DFT results

nickel sulphate in Cmcm, No. 63 by HSE -> calculated energy gap 4.98 eV
Eu<sub>2</sub>PBr in R-3m, No. 166, [11-20] axis strained by +2%, remaining dimensions unchanged by SevenNet-0 (machine-learned potential) -> strain energy E<sub>s</sub> 2.361 meV/atom, uniaxial stress (+ tensile, − compressive) 1.263 GPa
PtCoLa<sub>3</sub> in P2<sub>1</sub>/c, No. 14 by r²SCAN -> bulk resistivity times mean free path along the axis where the product is largest 37.2 ×10⁻¹⁶ Ω m²
ordered Hf<sub>0.5</sub>Zr<sub>0.5</sub>O<sub>2</sub> in Pc, No. 7, yttrium-aluminum pair (Y<sub>Zr</sub>–Al<sub>Hf</sub>), chemically ordered alloy by HSE (remark: the host may rearrange around Al_Hf–Y_Zr(0)) -> metastable acceptor ionization energy (0/−1) 1.72 eV, metastable E<sub>c</sub> − ε(0/−1) 3.86 eV
NbHf<sub>3</sub>CN<sub>3</sub> in P4/mmm, No. 123 by r²SCAN -> density 12.24 g/cm3, avg. NN distance r<sub>NN</sub> 2.222 Å, lattice parameter a 3.192 Å, c 9.088 Å, mean bond length between the Nb site and its 6 nearest neighbours 2.276 Å
Ca<sub>3</sub>Sr<sub>2</sub>Ba<sub>4</sub> in C2/m, No. 12 by GGA-PBEsol -> mean atomic volume 50.5 Å3/atom
C<sub>12</sub>H<sub>22</sub>Br<sub>2</sub> in C2/c, No. 15 by r²SCAN -> r2SCAN band gap without spin-orbit coupling 2.80 eV
Cu2MoO4 in Fddd, O vacancy by r2SCAN with HSE06 band edges -> no. of unpaired electrons for defect charge 0 0.00, no. of unpaired electrons for defect charge -1 1, no. of unpaired electrons for defect charge -2 0.00
In<sub>2</sub>OTe<sub>2</sub> in I4<sub>1</sub>md, No. 109 by BEEF-vdW (remark: doubtful) -> hole effective mass m<sub>h</sub>* harmonically averaged over directions 0.195 m_e
B20 RhSi in P213 by r²SCAN -> density 8.48 g/cm3, energy above the lowest-energy combination of other phases 39 meV/atom, atomisation energy per atom 5.86 eV atom⁻¹, DOS at E<sub>F</sub> 0.12 per eV per atom [observed: density = 8.5 g/cm³ (B20, X-ray density)]
half-Heusler SnPdHf in F-43m, No. 216 by r2SCAN + SOC (remark: The undoped crystal's own electrons and holes change the coefficient by 10 μV/K or more up to 10¹⁹ per cm³ at 600 K and up to 10²⁰ at 900 K, and the second set's often at heavier doping and lower temperature too. Those values, of which some even have their sign reversed, hang on the gap, and on giving electrons and holes the same relaxation time. HSE06 gives these bands a gap of 0.57 eV) -> Seebeck coefficient S of the undoped material at room temperature -107 μV K⁻¹, Seebeck coefficient S of the undoped material at 600 K -50 μV K⁻¹, Seebeck coefficient S of the undoped material at 900 K -33 μV K⁻¹
AlNiCo<sub>2</sub> in P4/mmm, No. 123 by mBEEF -> density of electronic states g(E) within roughly 0.2 eV on either side of the Fermi level 0.468 states/eV per atom, average Fermi velocity 3.056 10⁵ m/s, spin polarization around the Fermi energy -53.98 %, largest atomic spin magnetic moment 1.597 Bohr magnetons
wolframite-type nickel tungsten oxide by GW (G₀W₀@r2SCAN) -> calculated direct band gap 3.55 eV, calculated band gap including spin-orbit coupling 3.44 eV, quasiparticle residue at the top of the valence band 0.68, Z<sub>CBM</sub> 0.72 [observed: optical gap = 3.0 eV (from a Tauc plot that assumes an indirect gap, at room temperature, by optical absorption, on a platelet of compacted powder); NiWO4 (P2/c): smallest direct gap = 3.0 eV (nanostructure, UV-Vis-NIR absorbance)]
Co<sub>2</sub>ScH in C2/m, No. 12 by r²SCAN -> net magnetization 0.44 μB per atom
CuS<sub>2</sub>BrO<sub>8</sub> in C2/m, No. 12 by HSE -> maximum magnitude of the atomic-sphere moment μ(Cu) 0.80 Bohr magnetons, maximum magnitude of the atomic-sphere moment μ(Br) 0.21 Bohr magnetons, maximum magnitude of the atomic-sphere moment μ(O) 0.15 Bohr magnetons
In<sub>7</sub>Pd<sub>3</sub> in Im-3m, No. 229, neutral palladium vacancy (V<sub>Pd</sub>), Pd-rich by r²SCAN -> energy of formation 1.86 eV